Simulation summary

[GW (G0W0 from PBE)] trigonal MgZnSe2 (space group P3m1): calculated smallest direct gap = 2.876 eV
[r2SCAN+rVV10] rhombohedral Ta2SiTe2 (space group R3m): net magnetic moment = 0.00 μB per atom
[r²SCAN] cubic LiPb3 (space group Pm-3m): volume = 27.9 Å³ per atom
[r²SCAN] orthorhombic TiMoB (space group Cmcm): net magnetic moment = 0.00 μB per atom
[PBEsol] tetragonal CoPd2Hg (space group I4/mmm): density = 13.21 g/cm³, states at Fermi level = 1.11 per eV per atom
[MACE-MPA-0 (machine-learned potential)] 2H-SiC, -0.8% equibiaxial strain in (11-20): energy relative to the unstrained cell = 2.270 meV/atom, mean in-plane stress, positive in tension = -4.342 GPa
[r2SCAN+rVV10] CsTlF3 (space group Fm-3m): density = 6.12 g/cm³, energy above competing phases = 6 meV/atom, cohesive energy = 3.63 eV/atom
[r²SCAN] rhombohedral Mg2Pd5HgPb2 (space group R3m): formation energy = -0.41 eV per atom
[mBJ] tetragonal ZrO2, uniaxially strained by +1% along [110] (remark: doubtful): hole mass (harmonic mean over directions) = 1.605 m_e
[PBEsol] tetragonal HfZrC2 (space group P4/nmm), periodic 2/2 multilayer: density = 9.777 g/cm³, mean distance to the nearest neighbour = 2.305 Å, lattice constant a = 3.279 Å, lattice constant c = 9.278 Å, mean distance from Zr to its 6 nearest neighbours = 2.325 Å, mean distance from Hf to its 6 nearest neighbours = 2.314 Å
[PBE] Ta2Nb2P3N (space group C2): calculated gap between filled and empty levels = 0.000 eV
[r²SCAN] Hg-1234 (Ba2Ca3Cu4HgO10): formation energy = -1.93 eV per atom
[r2SCAN+D4] orthorhombic Nb2NClF6 (space group Pma2): energy above competing phases = 25 meV/atom
[PBEsol] rhombohedral Zn2HfSnO6 (space group R3), at p = 4 GPa (remark: doubtful): hole mass (harmonic mean over directions) = 4.104 m_e
[PBEsol] rhombohedral KTlO2 (space group R-3m): calculated smallest direct gap = 1.090 eV
[PET-MAD-S 1.6 (machine-learned potential)] rhombohedral AlBP2 (space group R3m): lowest optical phonon at the zone centre (negative if imaginary) = 143.4 cm⁻¹
[PET-OMAD-S+D3(BJ) (machine-learned potential)] Hf2ZrS6 (space group C2/m), sheet, 2 layers: cleavage energy = 0.71 J/m²
[PBE] AlSbO4 (space group I41md): density = 5.55 g/cm³, energy above competing phases = -98 meV/atom, cohesive energy = 5.13 eV/atom
[PBEsol] SnP3 (space group R-3m): density of states within about 0.2 eV of the Fermi level = 0.236 states/eV per atom
[r²SCAN] YFeNiPt3 (space group P-6m2): density = 13.05 g/cm³, cohesive energy = 5.68 eV/atom, states at Fermi level = 0.662 per eV per atom
[HSEsol] rhombohedral AgBiSe2 (space group R-3m): calculated least direct gap = 1.34 eV, density = 8.24 g/cm³, energy above competing phases = -5 meV/atom [experiment: AgBiSe2 (room-temperature phase, hexagonal, P-3m1): density = 7.94 g/cm³ (298 K, X-ray)]
[PBE] tetragonal KTbSe4 (space group P4/nbm): density = 5.14 g/cm³, energy above competing phases = 11 meV/atom
[HSE06] cubic BP: calculated band gap = 1.98 eV [experiment: band gap = 2.1 eV]
[r²SCAN] Mg4NiS5 (space group R-3m): formation energy = -1.40 eV per atom